{"formula": "lutetium niobate (LuNbO4)", "sg": "P2/c, no. 13", "xc": "DFT-r2SCAN", "calculated E_gap [eV]": 3.84}
{"formula": "Ba2YMoO6", "sg": "Fm-3m", "xc": "DFT-r2SCAN", "net magnetization [Bohr magnetons per atom]": 0.10}
{"formula": "xenotime-type lutetium arsenate", "xc": "DFT-r2SCAN", "electronic contribution to the dielectric constant": 3.43, "lowest optical phonon frequency ω_opt(Γ) [cm^-1]": 94, "maximum zone-center phonon frequency with LO-TO splitting [cm^-1]": 942}
{"formula": "vanadium monoxide (VO)", "sg": "R3m, no. 160", "xc": "r2SCAN+U", "formation energy [eV atom⁻¹]": -2.03, "lab value": "VO (face-centred cubic, Fm-3m): formation enthalpy = -431.8 kJ/mol (298 K)"}
{"formula": "double perovskite Sr2LuNbO6", "xc": "DFT-r2SCAN", "remark": "without LO-TO splitting", "highest-frequency Γ mode without LO–TO splitting [cm^-1]": 792}
{"formula": "LiBa2OsO6", "sg": "Fm-3m", "case": "compare: elements", "xc": "RPBE", "volume V from the Hammer–Hansen–Nørskov functional (RPBE) [A^3/atom]": 14.18, "energy of formation E_f at the RPBE level [eV atom⁻¹]": -1.896, "largest magnetic moment on any atom in GGA-RPBE [Bohr magnetons]": 0.35, "lab value": "volume = 13.31 Å³/atom (diffraction)"}
{"formula": "Na2CdSnS4", "sg": "I-42m, no. 121", "xc": "r2SCAN, for one domain at 0 K", "absolute value of the piezoelectric charge constant d33 along the c axis [pC/N]": 0.0}
{"formula": "cubic boron arsenide", "sg": "F-43m, no. 216", "case": "under biaxial strain of -0.8% in the (111) plane", "xc": "MS2", "average electron effective mass [mₑ]": 0.30}
{"formula": "R-niobium(V) oxide", "xc": "DFT-r2SCAN", "remark": "without LO-TO splitting", "highest-frequency Γ mode without LO–TO splitting [cm^-1]": 825, "lab value": "highest zone-centre phonon = 995 cm⁻¹ (N, 298 K)"}
{"formula": "K2FeF4", "sg": "I4/mmm, no. 139", "xc": "DFT-HSE06", "formation energy [eV atom⁻¹]": -2.78}
{"formula": "InGa3Al2As6", "sg": "C2, no. 5", "case": "[001], [010] shear strain component = +3.6%", "xc": "DFT-PBE", "directionally averaged hole effective mass (harmonic mean) [mₑ]": 0.088, "strain energy Es [meV per atom]": 4.684, "tangential stress [GPa]": 1.690}
{"formula": "SiGe", "sg": "P-6m2, no. 187", "case": "under biaxial strain of +1.2% in the (0001) plane", "xc": "DFT-PBE", "strain energy Es [meV per atom]": 3.654, "direction-averaged in-plane stress σip (positive for tension) [GPa]": 2.160}
{"formula": "Cs2AgInCl6 double perovskite", "sg": "Fm-3m", "xc": "DFT-PBEsol", "calculated Eg^dir [eV]": 0.788}
{"formula": "Cs2TlCuF6", "sg": "C2/m", "xc": "DFT-r2SCAN", "net magnetization [Bohr magnetons per atom]": 0.00}
{"formula": "cubic lithium antimonide", "case": "+0.8% strain applied along the [110] axis", "xc": "PBE0@PBE", "calculated Eg^dir [eV]": 3.737, "lab value": "Li3Sb (Fm-3m): smallest direct gap = 3.1 eV (film, optical)"}
{"formula": "beryllium arsenide (Be3As2)", "sg": "P4_2/nmc, no. 137", "case": "temperature: 300", "xc": "Boltzmann equation in PET-MAD, on a structure that the potential relaxed and DFT didn't", "mean lattice thermal conductivity κL at room temperature (BTE, machine learning potential) [W/(m K)]": 11.08, "maximum directional lattice thermal conductivity κ_lat at room temperature (BTE with MLIP force constants) [W/(m K)]": 14.30, "Boltzmann-transport lattice thermal conductivity κl along the poorest-conducting direction at room temperature from a machine-learned force field [W/(m K)]": 4.63, "lattice thermal conductivity anisotropy ratio κ_max/κ_min at room temperature (BTE, machine-learned potential)": 3.09, "average isotopically pure lattice thermal conductivity at room temperature (BTE, machine-learning potential) [W/(m K)]": 11.08, "avg. phonon linewidth/frequency (300 K, BTE, ML potential) [%]": 1.7}
{"formula": "Au on Pd(100), at 320 K and 0.05 ML/s", "xc": "VASP (PBE)", "Ea for step descent [eV]": 0.497, "log10 of the island density in cm⁻²": 12.71, "fraction of the seed layer still exposed at 1 ML [%]": 4.02, "atoms entering the seed layer via the exchange mechanism [%]": 0.0}
{"formula": "gold (Au)", "xc": "DFT (LDA)", "N(E) within ~0.2 eV of EF [states/eV per atom]": 0.281, "average electron speed at the Fermi level [10⁵ m/s]": 13.42}
{"formula": "K2TlInO2Se2", "sg": "Pmm2, no. 25", "case": "[100], [001] shear strain component = +1.2%", "xc": "rev-vdW-DF2", "calculated E_gap [eV]": 0.00}
{"formula": "β-Sn", "sg": "I41/amd", "case": "at 8 GPa", "xc": "PW91", "mean atomic volume [A^3/atom]": 25.6, "lab value": "Sn (I41/amd) at ambient pressure: volume = 27.06 Å³/atom (298 K, diffraction)"}
{"formula": "Cs2Mg(CO3)2", "sg": "R-3m", "xc": "DFT-r2SCAN", "calculated E_gap [eV]": 4.33}
{"formula": "VTaO4", "sg": "I-4m2, no. 119", "xc": "MACE-MPA-0 (machine-learned potential)", "min. optical phonon freq. at Γ (imag. as negative) [cm^-1]": 64.30}
{"formula": "ZrTa2Tc2Os", "sg": "P4mm, no. 99", "xc": "DFT-r2SCAN", "ρ_calc [g/cm³]": 14.10, "E_hull (compound itself excluded from the hull) [meV per atom]": 36, "cohesive energy (E_coh) [eV atom⁻¹]": 7.60, "electronic density of states at the Fermi level N(EF) [per eV per atom]": 0.22}
{"formula": "Cs3SbSe4", "sg": "I-43m, no. 217", "xc": "r2SCAN+rVV10", "ρ_calc [g/cm³]": 4.38, "E_hull (compound itself excluded from the hull) [meV per atom]": 42, "cohesive energy (E_coh) [eV atom⁻¹]": 3.04}
{"formula": "Ag4Sn3Se5", "sg": "R-3m, no. 166", "xc": "DFT-PBE", "ρ_calc [g/cm³]": 6.47, "cohesive energy (E_coh) [eV atom⁻¹]": 2.95}
{"formula": "K2MgB3P5", "sg": "P2_1, no. 4", "xc": "r2SCAN+rVV10", "ρ_calc [g/cm³]": 2.40, "cohesive energy (E_coh) [eV atom⁻¹]": 4.16}
{"formula": "AgMnF4", "sg": "P2_1/c, no. 14", "xc": "r2SCAN+U", "formation energy [eV atom⁻¹]": -2.28}
{"formula": "BaPdBi2", "sg": "Cmcm", "xc": "r2SCAN+rVV10, from the optical spectrum", "Drude plasma frequency [eV]": 3.54}
{"formula": "CsSnP", "sg": "P4/nmm, no. 129", "xc": "DFT-r2SCAN", "calculated Eg^dir [eV]": 1.230}
{"formula": "Zn2SSe", "sg": "P3m1, no. 156", "case": "(0001)-plane biaxial strain: -4.5%, cell clamped out of plane", "xc": "PBE0", "calculated Eg^dir [eV]": 3.154}
{"formula": "Sn2O", "sg": "P-3m1, no. 164", "xc": "DFT-r2SCAN", "mean atomic volume [A^3/atom]": 19.7}
{"formula": "strontium diboride (SrB2)", "sg": "P6/mmm, no. 191", "xc": "DFT-r2SCAN", "mean atomic volume [A^3/atom]": 14.0}